DFT results

Ba3P2O2Se6 in P-3m1; hybrid DFT (HSE06); calculated electronic band gap 2.0 eV
RbHgFe2Cl8 in C2/m, No. 12; hybrid DFT (HSE06); calculated electronic band gap 0.9 eV
Ba4LuPt3O12 in C2/m; hybrid DFT (HSE06); calculated electronic band gap 0.0 eV
hexagonal GST-147, applied [0001]–[1-100] shear of +1.5%; hybrid DFT (HSE06); calculated electronic band gap 0.5 eV; vs experiment: GeSb4Te7 (amorphous): optical gap 0.5 eV (film, optical transmission)
ordered Sr0.5Ca0.5GaSn in P6_3/mmc, No. 194; DFT (r2SCAN); calculated electronic band gap 0.0 eV
Cs2PdCl2F4 in I4/mmm; hybrid DFT (HSE06); calculated electronic band gap 2.9 eV
CaMg2Pd2 in P4/mbm, No. 127; DFT (r2SCAN); calculated electronic band gap 0.0 eV
MgPaF6 in I4/m, No. 87; DFT (r2SCAN); calculated electronic band gap 1.8 eV
silicon dioxide in C222, No. 21; hybrid DFT (HSE06); calculated electronic band gap 7.7 eV; vs experiment: SiO2 (amorphous, fused silica): band gap 8.9 eV
ordered NaInTe0.5S1.5 in C2, No. 5; r2SCAN+rVV10; calculated electronic band gap 2.2 eV
RhNbO4 in I4_1md, No. 109; hybrid DFT (HSE06); calculated electronic band gap 2.5 eV
Cu2InGaS4 in I-4, +0.75% uniaxial strain along [110]; hybrid DFT (HSE06); calculated electronic band gap 1.7 eV
Mg2Cd5Te7 in R3m, No. 160, +0.75% biaxial strain parallel to (0001); hybrid DFT (HSE06); calculated electronic band gap 1.8 eV
ordered Cs1.5Rb0.5SbF5 in Amm2, No. 38; hybrid DFT (HSE06); calculated electronic band gap 6.1 eV
SrNi2Ge2 in I4/mmm; DFT (r2SCAN); calculated electronic band gap 0.0 eV; vs experiment: band gap 0 eV (ThCr2Si2 type, a metal, no gap)
BaPbGa2O5 in Imma, No. 74, ISPIN = 1; r2SCAN+U; calculated electronic band gap 2.8 eV
Bi2TeS2 in R3m, No. 160; HSE06+D3 (remark: without spin-orbit coupling); calculated electronic band gap 0.9 eV
Sr2Ir3PtGe4 in P-4m2, No. 115; DFT (r2SCAN); calculated electronic band gap 0.0 eV
GePO3F in P2_1/c, No. 14; r2SCAN+rVV10; calculated electronic band gap 4.5 eV
La3Ir7Ga2 in R-3m, No. 166; DFT (r2SCAN); calculated electronic band gap 0.0 eV
TaW2Mo8 in C2/m, (110) surface, 4.1 Å film; hybrid DFT (HSE06); calculated electronic band gap 0.0 eV
Zn2ZrO4 in P4_322, No. 95; hybrid DFT (HSE06); calculated electronic band gap 4.7 eV
Sc2MgSnC in P4/mmm, No. 123; hybrid DFT (HSE06); calculated electronic band gap 0.0 eV
BaAg2SnSe4 in I222; hybrid DFT (HSE06); calculated electronic band gap 0.9 eV; vs experiment: band gap 1.42 eV (298 K, diffuse reflectance)